Bi₂NpRb₃S₆ in C2/m, #12
functional: r2SCAN+rVV10
sizes of spin moments (with spin-orbit coupling, Np): 3.51 μB

GaMg₂Pd₂ in C2/c, #15
functional: r2SCAN meta-GGA
colour CIELAB (L*): 85
colour CIELAB (a*): 0.00
colour CIELAB (b*): 6
colour CIELAB (C*): 6

Sn8GeSi in I-4
functional: r2SCAN meta-GGA
calculated band gap: 0.0 eV

Al₄LaW₂ in I4/mmm, #139
functional: HSE06 hybrid DFT
volume: 18 Å³/atom

KH₇C₃O₃ in C2/m, #12
functional: r2SCAN+rVV10
electron mass within layers: 0.68 m_e
electron density of states mass: 1.2 m_e
effective density of conduction states at 300 K: 3.4e+19 per cm³
distance to the next conduction band: 0.70 eV
hole mass: 2.4 m_e
hole mass within layers: 1.7 m_e

CoO₈Ta₂Zn₂ in C2/c, #15
functional: HSE06 hybrid DFT
sizes of the largest moments within atomic spheres (Co): 2.64 μB

MoN (101̄0)/Ba₂SnO₄ (001) interface
functional: r2SCAN+rVV10 with HSE06 band edges
remark: this method failed a lab check: a barrier's change between two metals on one substrate
electron barrier: 0.776 eV
hole barrier: 3.65 eV

BaN₂O₂Si₂ in Pbcn, #60
functional: r2SCAN+U, at the ground state's structure
estimated depth of Ce³⁺'s 5d level below the conduction band: 0.81 eV

AgGaHg₂S₃Se in Cm, #8
functional: HSE06 hybrid DFT
mean electron effective mass: 0.10 m_e

PRu₂Zn₂ in P4/mbm, #127
functional: r2SCAN meta-GGA
volume: 14 Å³/atom

GeS₂ in P4₂/nmc, #137, nickel at the germanium position (Ni_Ge), Δμ at the growth limit of lowest defect ΔHf
functional: r2SCAN+rVV10 with HSE06 band edges
remark: further charges may be stable
formation energy with Fermi level in mid gap: 1.75 eV

C36H34N2 in P-1
functional: r2SCAN+rVV10
distance to the next valence band: 0.72 eV

Zn4FeScO7 in P63/mmc
functional: r2SCAN+U
net magnetic moment: 0.0 μB/atom

YZn4Ga3 in P4/mmm
functional: r2SCAN meta-GGA
field gradient Vzz (Y): 3.50 ×10²¹ V/m²
field gradient's asymmetry (Y): 0.00
field gradient Vzz (Zn): -1.34 ×10²¹ V/m²
field gradient's asymmetry (Zn): 0.31
quadrupole coupling size (Zn): 3.95 MHz
highest NQR line (Zn): 1.16 MHz

CoFeO₅Y in P2₁/c, #14
functional: r2SCAN+U
field gradient Vzz (Fe): 5.67 ×10²¹ V/m²
field gradient's asymmetry (Fe): 0.25

FeIr2 in Cmcm
functional: r2SCAN meta-GGA
bulk modulus: 282 GPa

Be₈GeMg₇P₃₂Sn₁₆ in P4̄, #81
functional: r2SCANh
net magnetic moment: 0.0 μB/atom

La3WO6Cl3 in P63/m
functional: r2SCAN meta-GGA
volume: 16 Å³/atom
measured: volume = 16.01 Å³/atom (295 K, diffraction)

sellaite (F₂Mg), magnesium interstitial (Mgᵢ)
functional: r2SCAN with HSE06 band edges
remark: further charges may be stable
emission width at 300 K (hole capture at charge 0): 0.89 eV

Sr3CaO4 in Pm-3m, holes
functional: r2SCAN+SOC
highest power factor over relaxation time (300 K): 39 ×10¹⁰ W/(m K² s)
highest power factor over relaxation time (600 K): 96 ×10¹⁰ W/(m K² s)
highest power factor over relaxation time (900 K): 130 ×10¹⁰ W/(m K² s)

KNaZrCl6 in P-31c
functional: HSE06 hybrid DFT
calculated least direct gap: 5.17 eV
calculated band gap with spin-orbit coupling: 5.13 eV

HgCdSnSe4 in I-4
functional: r2SCAN+rVV10 shifted to the HSE06 gap
calculated onset above band gap: 0.05 eV
onset of direct absorption at 10 per μm: 2.46 eV
direct absorption at 589 nm: 6.4 per μm
efficiency of an ideal solar cell 0.5 μm thick by direct absorption: 31.0 %

As₄Ca₂TiZr in P2/m, #10
functional: r2SCAN meta-GGA
states at the Fermi level per eV per atom of its element (Ca 3d): 0.094
states at the Fermi level per eV per atom of its element (Zr 4d): 0.23
states at the Fermi level per eV per atom of its element (Ti 3d): 0.40
states at the Fermi level per eV per atom of its element (As 4s): 0.001
states at the Fermi level per eV per atom of its element (As 4p): 0.12

Hf2Pt3Cu in P4mm
functional: r2SCAN meta-GGA
interband ε2 (3 eV): 15
interband ε2 (5 eV): 16

B₄Ca₂CoRu₃ in P4̄m2, #115, neutral vacant cobalt site (Va_Co), Co-rich limit
functional: r2SCAN meta-GGA
unrelaxed formation energy: 2.87 eV
change of net moment: 0.0 μB

Ge₃Ir₂RuSc₃ in Amm2, #38
functional: r2SCAN meta-GGA
shear modulus: 92.1 GPa
Young's modulus: 234 GPa
Poisson ratio: 0.27
density: 9.47 g/cm³
hydrostatic bulk modulus: 170 GPa
universal anisotropy index: 0.11

Cl₆InLaNa₂ in R3, #146
functional: r2SCAN+rVV10
formation energy: -2.1 eV/atom

BaMn₂O₉P₂ in C2, #5, at T = 300 K
functional: r2SCAN+U
lattice thermal conductivity (a): 4.2 W/(m K)
lattice thermal conductivity (b): 2.8 W/(m K)
lattice thermal conductivity (c): 1.2 W/(m K)

GaGeLa in Cc, #9
functional: r2SCAN meta-GGA
formation energy: -0.9 eV/atom

ZnGe2S3 in Amm2
functional: r2SCAN meta-GGA
volume: 22 Å³/atom

Ge₇Sc₃ in Cmmm, #65
functional: r2SCAN meta-GGA
superconducting gap: 0.21 meV
gap spread: 61 %
London penetration depth: 52 nm
coherence length: 450 nm
Sommerfeld coefficient with phonon enhancement: 11 mJ/(K² mol of formula units)
states of both spins at Fermi level: 0.31 per eV per atom

Ir₂O₆Sr in P3̄1m, #162
functional: DFT-LDA
density of states within about 0.2 eV of the Fermi level: 0.859 states/eV per atom
spin polarisation near the Fermi level: 22.21 %
largest spin moment on one atom: 0.427 μB